According to PBEsol+DMFT, the (010) surface of FeRhS4 [P21/c] (8.2 Å film) has a γ of 10.890 mJ/(mol K²).
According to PBEsol+DMFT, LaCu3O4 [Pm-3n, cubic] has a γ of 10.744 mJ/(mol K²).
At the PBEsol+DMFT level, Mo2WH3 [Cmcm] shows a γ of 6.264 mJ/(mol K²).
At the PBEsol+DMFT level, TiWS2Se2 [P-3m1, trigonal] (ε_biax = -0.5% in the (0001) plane) shows a γ of 2.166 mJ/(mol K²).
According to PBEsol+DMFT, BaRh2GaAs [I4mm] (+1% biaxial strain in the (100) plane) has a γ of 3.455 mJ/(mol K²).
At the PBEsol+DMFT level, a (10-10)-oriented ScNi2Sb surface [P63/mmc, hexagonal] (3.6 Å thick film) shows a γ of 5.536 mJ/(mol K²).
According to PBEsol+DMFT, Co10Ni5Pt [Immm, orthorhombic] has a γ of 341.3 mJ/(mol K²).
According to PBEsol+DMFT, CrIr3 [Pm-3m] has a γ of 16.136 mJ/(mol K²).
According to PBEsol+DMFT, delafossite PdCoO2 [R-3m] (+1.5% shear strain between [1-100] and [0001]) has a γ of 1.444 mJ/(mol K²). Experimentally, unstrained PdCoO2 (R-3m) has a Sommerfeld coefficient of 1.28 mJ/(mol K²).
According to PBEsol+DMFT, TaV3N3 [C2/m, monoclinic] has a γ of 15.771 mJ/(mol K²).
According to PBEsol+DMFT, Rh3Zn [Pm-3m, cubic] has a γ of 12.260 mJ/(mol K²).
According to PBEsol+DMFT, VCo2Sn3 [Cmmm, orthorhombic] has a γ of 41.940 mJ/(mol K²).
At the PBEsol+DMFT level, Mn2AlB2 MAB phase [Cmmm, orthorhombic] (ε_biax = +1% in the (001) plane) shows a γ of 19.250 mJ/(mol K²).
According to PBEsol+DMFT, CoWMo6 [C2/m] (remark: not the ground state) has a γ of 36.176 mJ/(mol K²).
According to PBEsol+DMFT, Ti3Os [Immm, orthorhombic] has a γ of 12.648 mJ/(mol K²).
According to PBEsol+DMFT, a (100)-oriented RhCo2Ni surface [I4/mmm, tetragonal] (7.1 Å thick film) has a γ of 85.68 mJ/(mol K²).